Computed values

r2SCAN gives Cd₆In₅ in #123 a calculated bandgap energy of 0.00 eV. HSE06+D3 gives NH₄InCl₄ in #88 a calculated bandgap energy of 5.20 eV. HSE06 gives zinc indium sulfide in #160 a calculated bandgap energy of 1.08 eV. Experiment gives ZnIn2S4 (hexagonal, P63mc) a band gap of 2.4 eV (powder, UV-vis diffuse reflectance). r2SCAN gives LaScInN₃ in #107 a calculated bandgap energy of 0.46 eV. HSE06 gives Li₄SeS₂ in #99 a calculated bandgap energy of 2.01 eV. PBE gives lithium zirconium nitride in #164 (under biaxial strain of +1.6% in the (0001) plane) a calculated bandgap energy of 1.86 eV. HSE06 gives TiSnF₈ in #3 a calculated bandgap energy of 6.30 eV. PBEsol predicts that CaSnF₆ in #225 has a calculated bandgap energy of 5.56 eV. r2SCAN gives Ca₂BC₂N₂(CN) in #1 a calculated bandgap energy of 1.33 eV. GW (G₀W₀@HSE06) predicts that HfGeTe₄ in #31 (start: HSE06) has a calculated bandgap energy of 1.24 eV. As measured, HfGeTe4 (Cmc21) has an optical gap of 0.6 eV (assuming an indirect gap, at room temperature, from a Tauc plot of absorption). GW (G₀W₀@PBE) gives Li₄BrCl₃ in #221 a calculated bandgap energy of 8.51 eV. r2SCAN gives lutetium oxybromide in #129 a calculated bandgap energy of 4.92 eV. B3LYP predicts that antifluorite magnesium silicide (under biaxial strain of -0.75% in the (001) plane) has a calculated bandgap energy of 1.29 eV. In the lab, unstrained Mg2Si (Fm-3m) shows a band gap of 0.77 eV (extrapolated to 0 K). GW (G₀W₀@PBE) predicts that cubic gallium arsenide (applied [110]–[001] shear of +1.5%) has a calculated bandgap energy of 0.79 eV. In experiments on unstrained GaAs (zincblende, F-43m), the band gap is 1.4 eV. SCAN gives SiGe in P-3m1 (+3% biaxial strain in the (0001) plane) a calculated bandgap energy of 0.00 eV. When Si0.5Ge0.5 (alloy, amorphous) is measured, the optical gap is 1.45 eV (film, hydrogenated a-Si,Ge:H, about 50 at.% Ge, glow discharge, Tauc plot). HSE06 predicts that cesium cadmium bromide in #194 has a calculated bandgap energy of 4.12 eV. In experiments on CsCdBr3 (P63/mmc), the optical gap is 4.1 eV (experimental value quoted from earlier work). HSE06 gives PbThF₆ in #174 a calculated bandgap energy of 6.96 eV. HSE06@PBE predicts that rubidium bromide in #225 (at the lattice parameters of KBr) has a calculated bandgap energy of 5.87 eV. Experiment gives unstrained RbBr (rocksalt, Fm-3m) a band gap of 7.4 eV. r2SCAN gives olivine-type calcium orthogermanate a calculated bandgap energy of 4.29 eV. BLYP predicts that the (112̄0) surface plane of GeBiTe₂ in #166 (8.3 Å thick film) has a calculated bandgap energy of 0.00 eV. GW (G₀W₀@PBEsol) predicts that marcasite-type ruthenium diarsenide in #58 (under biaxial strain of +2% in the (001) plane) has a calculated bandgap energy of 0.71 eV. As measured, unstrained RuAs2 (Pnnm) has a band gap of 0.8 eV. HSE06@PBE predicts that InAlN2 in R-3m has a calculated bandgap energy of 3.02 eV. In the lab, Al0.5In0.5N (alloy, wurtzite, P63mc) shows an optical gap of 2.56 eV (film, sputtered on sapphire, degenerate n-type 10^20-10^21 cm-3, Burstein-Moss shifted). r2SCAN predicts that LuNiSn₄ in #65 has a calculated bandgap energy of 0.00 eV. PBE gives orthorhombic OsB2 in Pmmn (-1.2% biaxial strain in the (010) plane) a calculated bandgap energy of 0.00 eV. When unstrained OsB2 (Pmmn) is measured, the band gap is 0 eV (a metal, no gap). HSE06 gives LiCa2LuSe4 in Cmmm a calculated bandgap energy of 2.78 eV. GW (G₀W₀@LDA) gives cubic SrTiO3 in Pm-3m (+1% biaxial strain in the (111) plane) a calculated bandgap energy of 3.17 eV. In experiments on unstrained SrTiO3 (cubic perovskite, Pm-3m), the band gap is 3.2 eV. HSE06+D3 gives K₂LaBiTe₄ in #166 a calculated bandgap energy of 1.71 eV. HSE06 predicts that Li2TeI6 in R-3 has a calculated bandgap energy of 2.51 eV. HSE06 predicts that wurtsalt ZnZrN₂ has a calculated bandgap energy of 3.21 eV. an optimally tuned hybrid with spin-orbit coupling gives Li₂HfN₂ in #164 a calculated bandgap energy of 3.04 eV. HSE06 predicts that Rb₃SbTe₄ in #217 has a calculated bandgap energy of 1.26 eV. r2SCAN+rVV10 gives Y2CBr2 in R-3m a calculated bandgap energy of 1.14 eV.